First-principles data

Formula & Space group & Case & lab value & Theory & V/N [Å^3/atom] \\
\hline
Sc2BiS & R-3m & - & - & DFT-r2SCAN & 21.9 \\
Li2RaGeSe4 & I-42m & - & - & DFT-HSE06 & 26.8 \\
GdLaON & P2/m & - & - & DFT-PBEsol & 15.8 \\
C20H14F2 & P21/c & - & - & r²SCAN+rVV10 & 9.1 \\
RaBa₅As₃I₃ & Cm & - & - & PET-MAD-S 1.6 (machine-learned potential) & 42.8 \\
HfSnN2 & R3m & - & - & r²SCAN+rVV10 & 15.4 \\
LiYPtGe & F-43m & - & - & DFT-r2SCAN & 17.2 \\
W3MoSe8 & P-6m2 & -1.2% biaxial strain in the (0001) plane & - & r²SCAN+rVV10 & 20.3 \\
Ca₆Se₃O₂ & C2/m & - & - & DFT-PBEsol & 22.0 \\
GeS2 & Pnnm & - & GeS2 (I-42d): volume 22.88 Å³/atom (diffraction) & TM & 20.7 \\
MoSi₂O₇ & Cc & - & - & r²SCAN+U & 15.3 \\
ordered Mg₀.₅Cd₀.₅Te & Pmc2₁ & - & - & r²SCAN+rVV10 & 34.0 \\
NiAlMo₈Ti₂ & P-1 & - & - & EAM (force field) & 15.7 \\
B11 AgTi & - & - & AgTi (P4/mmm): volume 17.17 Å³/atom (diffraction) & revPBE+D3 & 16.2 \\
UPdGe & Pnma & - & - & DFT-r2SCAN & 20.1 \\
BiIn₃Te₂ & C2/m & - & - & DFT-PBEsol & 29.4 \\